First-principles data

In experiments on Mg2Pb (Fm-3m), the volume is 26.38 Å³/atom (293 K, diffraction). According to DFT (LDA), Mg2Pb (Fm-3m) has a cell volume per atom of 25.4 Å^3/atom. At the PET-OMat-S (machine-learned potential) level, Zr replacing Sr in cubic Laves phase SrPt$_{2}$ (1 in 8) shows a ΔE$_{sub}$ of 0.95 eV. According to DFT-PBE, Li$_{3}$Si (R$\bar{3}$m) has a cell volume per atom of 14.5 Å^3/atom. Experimentally, HgS (F-43m) has a volume of 25.05 Å³/atom (diffraction). According to Stillinger-Weber (force field), beta-HgS (F-43m) has a cell volume per atom of 25.1 Å^3/atom.